Simulation summary

MnInTiTe$_3$ (#11) / r²SCAN+rVV10 / hole effective mass m$_h$* at 19° to the [10−1] axis: 0.47 m₀ / hole effective mass m$_h$* at 16° to the [101] axis: 0.52 m₀ / effective mass of holes in the b direction: 0.74 m₀
K$_2$Ca$_6$Si$_4$O$_{15}$ (#13) / r²SCAN with spin–orbit coupling / SOC-induced valence-band spin splitting: 0.00 meV / valence-band spin-splitting constant: 0.00 eV Å / spin splitting of the conduction band: 0.00 meV / conduction-band spin-splitting coefficient α: 0.00 eV Å
La$_6$Fe$_2$Au (#71) / r2SCAN / total DOS at the Fermi energy calculated with SOC: 0.84 per eV per atom
CsK$_2$Cu$_3$P$_2$ (#166) / r²SCAN+rVV10 / m$_e$* in the ab plane: 0.37 m₀ / m$_e$* along c: 0.45 m₀
YNi$_5$As$_2$ (#71) / r2SCAN / D$_{calc}$: 7.97 g/cm³
TaCu (#129) / EAM (force field) (remark: doubtful: it relaxed to a cell whose proportions differ from the given one's by over 8%; without LO-TO splitting) / highest phonon wavenumber at q = 0 (without LO–TO splitting): 203 1/cm
Sr$_2$Pd$_6$AuGe (#12) / r2SCAN / ħω_p (intraband, unscreened): 3.67 eV / smallest principal Drude plasma energy ħω_p: 3.16 eV / ħω of the lowest plasmon: 9.00 eV / α$_s$ (opaque sample): 46 % / fraction of daylight transmitted by a 10-nm-thick film: 24 % / width of the hyperbolic region: 0.00 eV
Ba$_6$Lu$_2$Mo$_3$O$_{18}$ (#166) / r2SCAN / effective mass of holes in the a–b plane: 2.4 m₀ / c-axis hole mass m$_h$,c: 8.4 m₀
MnNi$_2$ (#141) / r²SCAN, harmonic / highest phonon frequency calculated with r2SCAN: 312 1/cm / lowest r2SCAN phonon frequency at zone-boundary points q = G/2 (negative if imaginary): 54 1/cm / r2SCAN ratio of the top to the bottom of the first phonon gap (1 if gapless): 1 / harmonic vibrational heat capacity per unit volume at 298 K calculated with r2SCAN: 3.3 MJ/(m³·K)
cubic PrPd₄Ag (F4̄3m, No. 216) / r2SCAN / D$_{calc}$: 10.28 g/cm³ / energy above the lowest-energy combination of other phases: -3 meV/atom / N(E$_F$): 0.78 per eV per atom
Ba4HfO6 (R-3c), holes / r²SCAN with spin–orbit coupling / maximum power factor per unit relaxation time (PF/τ) at 300 K: 4.9 ×10¹⁰ W/(m K² s) / maximum power factor per unit relaxation time (PF/τ) at 600 K: 11 ×10¹⁰ W/(m K² s) / maximum power factor per unit relaxation time (PF/τ) at 900 K: 13 ×10¹⁰ W/(m K² s)
BaAu$_2$SnSeS$_3$ (#1) / r²SCAN+rVV10 / calculated minimum direct band gap: 1.23 eV / calculated band-gap energy (incl. SOC): 0.93 eV
Y$_2$AuPd$_3$ (#99) / r2SCAN / unit-cell parameter a: 3.616 angstrom / lattice parameter c: 8.965 angstrom / D$_{calc}$: 9.831 g/cm³ / mean nearest-neighbor separation: 2.939 angstrom / minimum first-shell coordination distance d$_{min}$ of Au: 2.957 angstrom / largest Au–ligand distance in the first coordination shell: 3.015 angstrom
BaNdCo$_2$O$_5$ (#123) / r2SCAN / Néel temperature excluding 4f moments: 175 K / mean-field transition temperature T$_{MF}$ without 4f moments: 252 K / Curie-Weiss temperature Θ$_{CW}$ (4f moments not included): 61 K / width of the magnon spectrum: 71 meV / maximum spin-wave velocity: 12 km s⁻¹ / spin-wave velocity along the slowest direction: 6.2 km s⁻¹
Cs$_3$CrO$_4$ (#5) / HSE06 / calculated band gap: 2.36 eV
Li2NiP2O7 (P21) / r²SCAN+U / closest P–O contact distance: 1.51 angstrom / closest Li–O contact distance: 1.90 angstrom / closest Ni–O contact distance: 2.01 angstrom
Sn$_2$AsSe (#166) / r²SCAN+rVV10 / electron occupation of the 5s subshell per tin atom: 1.7 / occupied Sn 5s band centre relative to E$_F$: -6.31 eV / electron occupation of the 5p subshell per tin atom: 1.9 / electron occupation of the 4s subshell per arsenic atom: 1.6 / occupied As 4s band centre relative to E$_F$: -10.86 eV / electron occupation of the 4p subshell per arsenic atom: 3.7
La$_3$SbN$_2$ (#59) / r2SCAN / square root of the a-axis mean-square displacement of La at 298 K: 0.094 angstrom / rms displacement of La along the b axis at 298 K: 0.097 angstrom / root-mean-square displacement of lanthanum along the c axis at 298 K: 0.097 angstrom / square root of the a-axis mean-square displacement of Sb at 298 K: 0.092 angstrom / rms displacement of Sb along the b axis at 298 K: 0.108 angstrom / root-mean-square displacement of antimony along the c axis at 298 K: 0.107 angstrom
Zr2PSe2 (R-3m) / r²SCAN+rVV10 / single-crystal elastic constant C11: 154 GPa / single-crystal elastic constant C12: 37.7 GPa / single-crystal elastic constant C13: 16.8 GPa / single-crystal elastic constant C33: 58.4 GPa / single-crystal elastic constant C44: 16.7 GPa / single-crystal elastic constant C14: -5.9 GPa
Nd$_2$As$_3$Se$_2$ (#12) / r²SCAN+rVV10 / formation energy per atom: -1.39 eV/atom
C$_{28}$H$_{16}$Cu$_2$FeN$_{12}$ (#2), V$_\text{H}$, 2i, frac. coords. 0.17 0.49 0.91, atomic μ fixed by the host's decomposition phases / r²SCAN+rVV10 with HSE06 band edges / formation energy at the VBM for charge state +1: 1.88 eV / formation energy at the VBM for charge state 0: 1.91 eV / formation energy at the VBM for charge state -1: 3.58 eV
zincblende GaAs, Li$_\text{i}$ migration, 1+ charge state / RPA+ on r²SCAN's orbitals / activation energy for 3D migration: 0.54 eV
Nb$_3$Au(100)/La$_2$SiO$_5$(100) stack / r²SCAN+rVV10 (remark: this method failed a lab check: work of separation) / work of separation W$_{sep}$: 1.96 J/m²
YAl3N4 (Cm) / r2SCAN / one-dimensional rms displacement of Y atoms at 0 K: 0.035 angstrom / one-dimensional rms displacement of Al atoms at 0 K: 0.044 angstrom / one-dimensional rms displacement of N atoms at 0 K: 0.051 angstrom
GaAl$_3$O$_6$ (#2) / r2SCAN / formation energy per atom: -2.99 eV/atom
SrNb$_2$O$_6$(011)/Ba$_2$Bi$_2$O$_5$(100) stack / r²SCAN+rVV10 / work of separation W$_{sep}$: 0.933 J/m² / shortest interatomic distance across the interface: 1.91 angstrom / dipole potential step across the interface: -0.344 eV
BeSiAs$_2$ (#26) / r2SCAN / magnetic moment per atom: 0.00 Bohr magnetons per atom
SrBi$_2$Nb$_2$O$_9$ (#36) / SCAN / volume: 13.7 Å3/atom [expt.: volume = 13.53 Å³/atom (diffraction)]
Mg$_2$CuN (#63) / r2SCAN / CIELAB lightness L*: 74 / CIELAB a*: 8 / yellowness (b*): 8 / CIE 1976 a,b chroma: 11
MnGaIBr$_4$ (#2) / r²SCAN+U+rVV10 / ⟨V$_{Bader}$⟩(Mn): 13.1 Å3 / ⟨V$_{Bader}$⟩(Ga): 12.4 Å3 / ⟨V$_{Bader}$⟩(I): 49.4 Å3 / ⟨V$_{Bader}$⟩(Br): 37.3 Å3
Ba$_2$Lu$_2$O$_5$ (#46) / r2SCAN (remark: signs depend on the cell's orientation) / r33 (ionic): -2.78 pm/V / r13 (ionic): 2.22 pm/V / r23 (ionic): 0.95 pm/V / r51 (ionic): 0.93 pm/V / r42 (ionic): 0.30 pm/V
amorphous Si$_{0.64}$C$_{0.26}$N$_{0.1}$ (2.417 g/cm3) / r²SCAN+rVV10 (remark: a learned potential made the glass) / hydrostatic pressure: -5.0 GPa